AgCuGa2O4 (space group P-6m2), (11-20) surface, 4.5 Å film; PBEsol; surface electron affinity 4.30 eV
ordered Si₀.₅Ge₀.₅ (space group P6̄m2); PBEsol; bulk modulus 82 GPa
Ir₂Nb (space group Immm); r2SCAN; formation energy -0.44 eV/atom
HfPbNa₂Si₂O₈ (space group P3̄m1); HSE06; calculated least direct gap 5.42 eV; density 5.73 g/cm³; energy above competing phases 62 meV/atom
Sr₂Rb₄Sb₂O (space group I4/mmm); r²SCAN+rVV10; lowest optical vibration at Γ 48 cm⁻¹; highest vibration at Γ, with the longitudinal shift 371 cm⁻¹; mean frequency of the polar vibrations 53 cm⁻¹
FeBaK₃O₃ (space group Cmcm); r2SCAN; density 3.38 g/cm³; cohesive energy 3.83 eV/atom
tetragonal TlInSe2 (space group I4/mcm); HSE03; calculated band gap 0.85 eV; vs measured: band gap = 1.22 eV (single crystal, 300 K, indirect)
Li3AgNb2O4 (space group R-3m); r2SCAN; calculated band gap 0.00 eV
Tl₂LuLi (space group P4/mmm); r2SCAN (remark: the magnetic order is undecided); net magnetic moment 0.06 μB/atom
IrW₃TaC₄ (space group P6₃mc); r2SCAN; formation energy -0.10 eV/atom
Pb₂PO₄I (space group P1̄); the learned potential PET-MAD, at its own relaxed structure and not DFT's; volume in a learned potential, at its own relaxed structure 20.07 Å³ per atom; formation energy in a learned potential, at its own relaxed structures -1.835 eV per atom; energy above rivals in a learned potential, at its own relaxed structures 8 meV per atom
K4Mg4Sb3P (space group I4mm); PBEsol (remark: doubtful); hole mass (harmonic mean over directions) 0.551 m_e
AgRuTa₂ (space group I4/mmm); PBEsol; elastic constant C44 115.0 GPa; Drude plasma energy (mean over directions) 5.786 eV; Drude plasma energy (in the basal plane) 5.886 eV; Drude plasma energy (along c) 5.580 eV; resistivity times mean free path, ρλ (mean over directions) 8.358 10⁻¹⁶ Ω m²; resistivity times mean free path, ρλ (in the basal plane) 8.348 10⁻¹⁶ Ω m²
AlBP₂ (space group R3m), +1.6% axial strain along [0001] at fixed cross-section; HSE06@PBE; calculated band gap 1.12 eV
B₂NAs (space group P4̄m2), biaxial ε∥ = +1%, (100) plane; PBE; energy relative to the unstrained cell 2.929 meV/atom; mean in-plane stress, positive in tension 4.791 GPa
Mg2Al2S5 (space group P-3m1); r²SCAN+rVV10; volume 19.8 Å³/atom
NiBeLa₂O₆ (space group Fm3̄m); r2SCAN; density 7.05 g/cm³; energy above competing phases 98 meV/atom; cohesive energy 6.02 eV/atom
NbScZn₂O₆ (space group R3); r2SCAN (remark: without LO-TO splitting); highest zone-center phonon frequency 771 cm-1
K2(NO3)(N3) (space group Amm2); r2SCAN (remark: without LO-TO splitting); highest zone-center phonon frequency 2142 cm-1
AlBi₂ScO₆ (space group R3), germanium replacing bismuth (site 1 of 2), substitution level 1/6; HSE06 (remark: doubtful); calculated widest gap near the Fermi level 1.372 eV
double perovskite Cs2NaScBr6 (space group Fm-3m); HSE06; calculated least direct gap 4.56 eV; density 3.84 g/cm³; energy above competing phases -5 meV/atom
LiBGeO₄ (space group I4̄); rev-vdW-DF2; volume 10.2 Å³/atom; vs measured: volume = 9.99 Å³/atom (diffraction)
WC-type zirconium monotelluride, +2.4% [0001] uniaxial strain; r2SCAN; volume 24.4 Å³/atom; vs measured: unstrained ZrTe (P-6m2): volume = 23.63 Å³/atom (diffraction)
Bi₂AgIrLu₂ (space group R3m), cobalt replacing iridium, substitution level 1/4; PBEsol (remark: doubtful: it includes the strain energy of another functional's geometry); substitution energy 0.71 eV